Calculated properties

With DFT-r2SCAN, we obtain for β-cristobalite-type GeO2 [No. 122] a net magnetic moment of 0.00 μB/atom.

Calculations on KYTe2 [R-3m] with DFT-HSE06 yield a computed least direct gap of 3.04 eV.

Calculations on ordered Sn0.375Si0.625 [No. 8] with LAK yield a computed band gap of 0.00 eV.

Calculations on InTiZrN [No. 164] with DFT-r2SCAN yield a net magnetic moment of 0.00 μB/atom.

With DFT-PBEsol, we obtain for ordered Mg0.5Zn0.5O [No. 187] (uniaxially strained by -1% along [1-100]) (remark: without LO-TO splitting) a highest zone-center phonon frequency of 514 cm-1.

Calculations on IrEuNaH6 [No. 216] with DFT-r2SCAN yield a density of 6.23 g/cm³, an energy above competing phases of -52 meV/atom and a cohesive energy of 3.35 eV/atom.

With r2SCAN+rVV10, we obtain for SnC2O4 [C2/c] a volume of 13.3 Å³/atom.

Calculations on Co4RbO8 [No. 87] (u: 8.2, double counting: following, kelvin: 600) with PBEsol+DMFT at 600 K with U = 8.2 eV yield a magnetic ions' share of the states at the poorer edge of the gap by DMFT, taken as 0 if there is no gap or a wide band sets it of 0.0 %.

Calculations on rock-salt LuS [Fm-3m] with DFT-PBEsol (remark: doubtful) yield a phonon-limited resistivity at 300 K of 21.1 μΩ cm.

With DFT-r2SCAN, we obtain for MgBeGa2Te5 [P1] a formation energy of -0.54 eV/atom.

Calculations on TcTaHf [No. 63] with DFT-PBEsol yield a formation energy of -0.35 eV/atom.

With DFT-r2SCAN, we obtain for Zn2BeWN4 [Pc] a formation energy of -0.60 eV/atom.

With r2SCAN+rVV10, we obtain for K3Sr2Y3Se8 [Pm] (remark: the crystal is unstable) an energy to give off solid Se of 4.02 eV per Se atom.

With r2SCAN+rVV10, we obtain for CdFeTe2 [Pmc21] a largest atomic moment of 3.30 μB, a magnetisation of 0.00 T and a lead of parallel spins over the best other order of -72 meV per magnetic atom.

Calculations on BPO4 [No. 1] (start: r²SCAN) with G0W0@r2SCAN yield a least direct gap by G0W0 from r2SCAN of 11.20 eV and an excess of the least direct gap over the band gap by G0W0 from r2SCAN of 0.21 eV.

Calculations on CoTeCl [No. 194] with r2SCAN+rVV10 yield a density of 5.42 g/cm³, an energy above competing phases of 162 meV/atom and a cohesive energy of 3.41 eV/atom.

With HSE06+D3, we obtain for Ge2SbSeBr2 [No. 164] a computed band gap of 0.38 eV.

With DFT-PBEsol, we obtain for ordered In0.5Ga0.5N [No. 156] a volume of 13.4 Å³/atom.

Calculations on Al2GaP2As [No. 119] with PET-OMat-S+D3(BJ) (machine-learned potential) yield a volume of 21.0 Å³/atom.

With DFT-PBEsol, we obtain for Pt2Si [I4/mmm] (at 5 GPa) a bulk modulus of 255 GPa.

Calculations on ThOI2 [No. 194] with r2SCAN+rVV10 yield a barrier to sliding of 1.17 meV/Å² and a barrier to sliding, at the harder gap if there are two of 1.17 meV/Å².

With DFT-r2SCAN, we obtain for CrHfGe [No. 129] (treated as non-magnetic) a formation energy of -0.35 eV/atom.

Calculations on a neutral missing Ti atom (11-fold site) in NiPdTi2Si4 [No. 6] (32-atom supercell) with DFT-PBEsol yield a density of states within about 0.4 eV of the Fermi level of 0.433 states/eV per atom.

With r2SCAN+rVV10, we obtain for Pd3Cl8 [C2/m] a density of 3.80 g/cm³ and a cohesive energy of 2.79 eV/atom.

With r2SCAN+SOC, we obtain for CuAl [No. 123] (remark: doubtful) a mean Fermi velocity of 8.895 10⁵ m/s.

With DFT-PBEsol, we obtain for ordered Ga0.5Al0.5P [No. 115] (ε_biax = +2% in the (001) plane) (remark: doubtful) a mean in-plane stress, positive in tension of 2.352 GPa.

Calculations on CoNiSe2 [No. 115] (double counting: fixed, kelvin: 600) with PBEsol+DMFT at 600 K with a fixed double counting yield a magnetic ions' share of the states at the poorer edge of the gap by DMFT, taken as 0 if there is no gap or a wide band sets it of 0.0 %.

Calculations on ClF3 [No. 44] with r2SCAN+rVV10 yield a computed least direct gap of 2.77 eV.

With PET-OMAD-S (machine-learned potential), we obtain for macedonite (TiPbO3) (under an applied pressure of 20 GPa) a volume of 11.0 Å³/atom. Measurements on TiPbO3 (P4mm) at ambient pressure find a volume of 12.67 Å³/atom (158 K, diffraction).

Calculations on Zn2MgO3 [No. 146] with SevenNet-0 (machine-learned potential) yield a volume of 12.3 Å³/atom.

Calculations on Cu2Cs3Br5 [No. 63] with r2SCAN+rVV10 yield a formation energy of -1.37 eV/atom.

Calculations on Ga2AsSb [Pmm2] (+2.4% biaxial strain in the (100) plane, other dimensions held) with DFT-PBE yield a computed band gap of 0.00 eV. Experiment gives unstrained GaAs0.5Sb0.5 (alloy, F-43m) a band gap of 0.81 eV.